## TaZn8 (I4/mmm)
r2SCAN results
ρ × λ (worst axis): 14.1 ×10⁻¹⁶ Ω m²

## CaScPt2Ga (I-4m2)
r2SCAN results
calculated E_g: 0.00 eV

## Fr2PbF6 (P-3m1)
r2SCAN shifted to the HSE06 gap results
direct optical absorption onset E_onset at 1 μm⁻¹: 5.71 eV
calculated absorption onset energy minus bandgap: 0.12 eV
direct optical absorption onset E_onset at 10 μm⁻¹: 5.96 eV
direct absorption coefficient at 589 nm: 0.00 per μm
η_max of an ideal 0.5 μm thick solar cell (direct transitions only): 0.0 %

## BiSb7Te12(001) slab (C2/m), 8 Te termination above BiSb7
r2SCAN+rVV10 results
cleavage energy: 20.5 meV Å⁻²
half the trace of the surface stress tensor (tensile positive): 0.2 N/m

## YPt2Ni (P4/mmm)
PBEsol+DMFT results
calculated E_g: 0.00 eV

## SrAuGa (P-6m2)
r2SCAN results
Drude plasma energy ħΩ_p: 5.49 eV
root-mean-square Fermi velocity: 7.44 ×10⁵ m/s
ρ_0 × λ: 12.9 ×10⁻¹⁶ Ω m²
ħω_p,min: 5.09 eV
largest principal plasma frequency: 5.67 eV
ρ × λ (best axis): 12.9 ×10⁻¹⁶ Ω m²

## Cu2CdGeTe3S (Cm)
r2SCAN + spin-orbit coupling results
remark: The undoped crystal's own electrons and holes change the coefficient by 10 μV/K or more up to 10¹⁸ per cm³ at 300 K, up to 10¹⁹ at 600 K and up to 10²⁰ at 900 K, and the second set's often at heavier doping and lower temperature too. Those values, of which some even have their sign reversed, hang on the gap, and on giving electrons and holes the same relaxation time. r2SCAN usually makes a gap too narrow. HSE06 gives these bands a gap of 0.66 eV
thermopower of the undoped material at 300 K assuming DOS-proportional scattering: -177 μV K⁻¹
thermopower of the undoped material at 600 K assuming DOS-proportional scattering: -142 μV K⁻¹
thermopower of the undoped material at 900 K assuming DOS-proportional scattering: -116 μV K⁻¹

## YZnF5 (C2/c)
r2SCAN results
α_e: 4.35
electron polaron binding energy: 221 meV
conduction-band polaron mass: 1.7 m₀
⟨ħω_LO⟩: 48 meV

## Nb8V2Tc4O7 (P4/mmm)
r2SCAN results
average volume per atom: 13.0 Å³/atom

## AgVP2Se6 (P1)
r2SCAN+rVV10 and HSE06 results
remark: signs depend on the cell's orientation
piezoelectric coefficient e21: -0.16 C/m2
piezoelectric coefficient e22: 0.11 C/m2
piezoelectric coefficient e23: 0.02 C/m2
piezoelectric coefficient e24: 0.01 C/m2
piezoelectric coefficient e25: -0.01 C/m2
piezoelectric coefficient e26: 0.01 C/m2

## GaGeCl (Cmcm)
r2SCAN+rVV10 results
hull distance: 16 meV atom⁻¹
cohesive energy per atom: 3.41 eV atom⁻¹
crystal density: 4.08 g/cm3

## CsBeScSe3 (Cmcm)
HSE06 results
calculated smallest direct band-gap energy E_g,dir: 2.63 eV

## bcc W(110)/cubic BaO(100) contact
r2SCAN+rVV10 with HSE06 band edges results
remark: this method failed a lab check: a barrier's change between two metals on one substrate
φ_Bn: 1.08 eV
φ_Bp: 2.15 eV

## Na3DyCl6 (P21/c), substitutional oxygen on the chlorine site, site 4e at 0.25 0.69 0.42, in the growth that favours it most
r2SCAN+rVV10 with HSE06 band edges results
energy of defect formation with the Fermi level at the gap centre: 1.64 eV

## PrMn2Si2 (I4/mmm)
r2SCAN results
DOS(E_F): 0.61 per eV per atom

## LaTaN3 (Cm)
r2SCAN results
Kurtz–Perry effective second-harmonic generation coefficient d_KP: 36.0 pm/V
largest nonlinear optical coefficient d with fundamental and second harmonic polarised in the same direction: 67.9 pm/V
Miller's ratio: 0.072 pm/V

## ZnSiAs2 (I-42d), on the lattice of SnSiAs2
PBEsol results
spectral reflectance at 589 nm: 50.68 %
optical constant n at 589 nm: 3.697
k at 589 nm: 2.815
optical constant n at 193 nm: 1.015
k at 193 nm: 2.220
observed: unstrained ZnSiAs2 (I-42d): refractive index 3.1 (experimental value quoted from a compilation)

## MnCoRuGa (F-43m)
r2SCAN results
remark: metallic, and in good metals electrons carry most of the heat
B/G: 1.86
P-wave velocity V_P: 5.83 km/s
transverse sound velocity: 3.27 km/s
v_m: 3.64 km/s
θ_D: 464 K
minimum phonon thermal conductivity: 1.3 W m⁻¹ K⁻¹

## YScN2 (R-3m), electron transport
HSE06 + spin-orbit coupling results
thermoelectric power (TEP) at 300 K with doping of 1e+18 per cubic centimetre: -447 μV K⁻¹
thermoelectric power (TEP) at 300 K with doping of 1e+19 per cubic centimetre: -254 μV K⁻¹
thermoelectric power (TEP) at 300 K with doping of 1e+20 per cubic centimetre: -92 μV K⁻¹
thermoelectric power (TEP) at 300 K with doping of 1e+21 per cubic centimetre: -23 μV K⁻¹

## MoP2 (molybdenum diphosphide) (Fd-3m)
mBEEF results
formation enthalpy: 0.60 eV atom⁻¹

## GaAs (gallium arsenide) (P42/mnm), at 300 K
r2SCAN+rVV10 results
median mean free path (MFP) of heat-conducting phonons: 110 nm
median speed of heat-carrying phonons: 2.4 km/s
median relaxation time τ of the heat carriers: 38 ps

## Cu2VO3(PO4) (Cm)
r2SCAN+U results
total magnetic moment per atom: 0.00 μB per atom

## Na2PtBr6 (sodium hexabromoplatinate(IV)) (R-3)
r2SCAN+rVV10 results
Pt 5d orbital occupancy per atom: 8.3
centroid of the occupied Pt 5d PDOS (E_VBM = 0): -3.18 eV
Br 4p orbital occupancy per atom: 5.4
centroid of the occupied Br 4p PDOS (E_VBM = 0): -1.51 eV

## CaMnC (P4/nmm)
r2SCAN results
average volume per atom: 16.4 Å³/atom